First-principles data

PET-OMat-S (machine-learned potential) gives Ca₂O₆ScTa [P4/mmm] a volume of 13.2 Å³/atom. r2SCAN+SOC gives p-type transport in O₁₁Ti₄Y₂ [C2/c] (remark: The holes are so heavy that they may hop rather than move in bands, which the calculation assumes) a Seebeck coefficient at 300 K (doping 1e+18 per cm³) of 739 μV/K, a Seebeck coefficient at 300 K (doping 1e+19 per cm³) of 540 μV/K, a Seebeck coefficient at 300 K (doping 1e+20 per cm³) of 343 μV/K and a Seebeck coefficient at 300 K (doping 1e+21 per cm³) of 151 μV/K. r²SCAN predicts that TiIr3Al2 [P4/mmm] has a volume of 13.9 Å³/atom. PBEsol predicts that MgPRb [P4/nmm] has an electron effective mass of 0.18 m_e. r²SCAN predicts that GaMg₆Sn [P4/mmm] has a field gradient Vzz (Ga) of -1.03 ×10²¹ V/m², a field gradient's asymmetry (Ga) of 0.00, a quadrupole coupling size (Ga) of 4.26 MHz, a highest NQR line (Ga) of 2.13 MHz, a field gradient Vzz (Sn) of 3.13 ×10²¹ V/m² and a field gradient's asymmetry (Sn) of 0.00. MACE-MPA-0 (machine-learned potential) predicts that Ge₄Pd₃ [C2/m] has a lowest optical phonon at the zone centre (negative if imaginary) of 64.52 cm⁻¹. r2SCAN with HSE06 band edges predicts that CaPb₃/diamond (110) (remark: this method failed its lab check) has an electron barrier of 3.80 eV and a hole barrier of 1.50 eV. r²SCAN gives Gd substituting for Ag in trigonal silver fulminate (AgNCO) [R-3] (8.33% Gd) a net spin moment of the cell of 7 μB and a largest spin moment on one atom of 6.939 μB. r²SCAN gives a Mg₂PPd₈(1 1 3) slab [P4/mmm] a work function of 4.70 eV. r2SCAN+rVV10 shifted to the HSE06 gap gives Sc2I2Br [C2/m] a calculated onset above band gap of 0.25 eV, an onset of direct absorption at 10 per μm of 1.52 eV, a direct absorption at 589 nm of 20 per μm and an efficiency of an ideal solar cell 0.5 μm thick by direct absorption of 24.1 %. r²SCAN gives CsCl-type CaHg [Pm-3m] a states at Fermi level with spin-orbit coupling of 0.57 per eV per atom. optB88-vdW gives CaCu₃O₄ [Cmmm] a magnetic moment of 0.06 μB/atom. r²SCAN gives O₁₃Sr₅V₃ [P6₃/m] a mean linear thermal expansion (100 K) of 6.8 ppm/K, a mean linear thermal expansion (200 K) of 10.2 ppm/K, a mean linear thermal expansion (300 K) of 11.4 ppm/K, a mean linear thermal expansion (400 K) of 12.0 ppm/K, a mean linear thermal expansion (500 K) of 12.4 ppm/K and a mean linear thermal expansion (700 K) of 12.7 ppm/K. HSE06 gives BeCdP₄Si₂ [I4̄2m] a calculated band gap of 1.47 eV. r²SCAN predicts that AlScZn₁₇ [R3m] has a formation energy of -0.07 eV/atom. HSE06 predicts that wurtzite-stannite copper cadmium tin selenide has a calculated least direct gap of 0.66 eV and a calculated band gap with spin-orbit coupling of 0.59 eV. As measured, Cu2CdSnSe4 (I-42m) has a band gap of 0.98 eV. As measured, Cu2CdSnSe4 (tetragonal, I-42m) has a band gap of 0.96 eV.